Calculated properties

crystal; space group; system; observed; theory; remark; result
SrPt8P2; C2/m; -; -; r²SCAN; -; computed bandgap energy 0.0 eV
CuBeGaSe3; Cm; vacancy on the Se sublattice (V(Se)), on the 2a site, fractional coordinates 0.49, 0, 0.73; -; r2SCAN with HSE06 band edges; -; "(-/0) thermodynamic transition level above the valence band edge 1.23 eV; (-/0) thermodynamic transition level below the conduction band edge 0.56 eV"
Mg6ZnIn2; P-62m; -; -; HSE; doubtful: it includes the strain energy of another functional's geometry; E_form -0.1 eV per atom
ML α-In2Se3 (octahedral In down) in contact with VS2; -; -; -; r2SCAN+rVV10; -; "work of separation without relaxation 0.269 J m⁻²; interlayer distance 3.286 Å; contact work function 5.681 eV; vacuum-level shift ΔE_vac upon sheet adsorption -1.449 eV"
dolomite calcium magnesium carbonate; R-3; Ca interstitial (Ca(i)); -; HSE; further charges may be stable; "(+/2+) thermodynamic transition level above the valence band edge 4.17 eV; (+/2+) thermodynamic transition level below the conduction band edge 3.04 eV; (0/+) thermodynamic transition level above the valence band edge 4.79 eV; (0/+) thermodynamic transition level below the conduction band edge 2.42 eV"
Mo3N2; R-3m; -; -; r²SCAN; -; "electric field gradient Vzz at N 0.61 ×10²¹ V/m²; (Vxx − Vyy)/Vzz at the N site 0.00; absolute value of eQV_zz/h at the nitrogen nucleus 0.301 MHz; highest-frequency N NQR line 0.226 MHz"
CrTiVS4; Cm; -; -; r²SCAN; -; "b-axis hole mass mh,b 0.92 m_0; mh at 13° to [001] 2.5 m_0; mh* (13° from a*) 4.2 m_0"
Ti5Si; Cmmm; -; -; r²SCAN; -; "Ti 3d PDOS at EF (states/eV/Ti atom) 0.78; Si 3p PDOS at EF (states/eV/Si atom) 0.096"
YbNiSi2; Cmcm; -; -; r²SCAN; -; "CIE 1976 lightness 71; CIELAB a* -2; CIELAB b* (+ yellow, − blue) 1; C*ab 2"
C4H5N3O5; P-1; -; -; r2SCAN+D3(BJ); -; computed bandgap energy 2.8 eV
YAlIn2N4; P-42m; -; -; GGA-PBEsol; -; E_form -0.7 eV per atom
Pm-3m Mg3NF3(100) on Fd-3m Si(100); -; -; -; r2SCAN+rVV10; -; "minimum atom–atom distance between film and substrate 1.82 Å; dipole-induced potential shift at the interface -2.18 eV"
wurtzite cadmium(II) oxide; P63mc; relaxed from Cmc2_1; CdO (Fm-3m): volume = 12.94 Å³/atom (diffraction); HSE; -; average volume per atom 17 Å³ per atom
Ni2TeO6; P42/mnm; -; -; r2SCAN+U; -; density of states at the Fermi level with spin-orbit coupling 0.17 per eV per atom
Ta4CS5; C2/m; -; -; r²SCAN; -; "average Bader charge of Ta 1.82 e; average Bader charge of C -2.13 e; average Bader charge of S -1.03 e"
Ca2Au3Ga5; Cmc21; -; -; r²SCAN; -; ρλ along the worst axis 38.3 ×10⁻¹⁶ Ω m²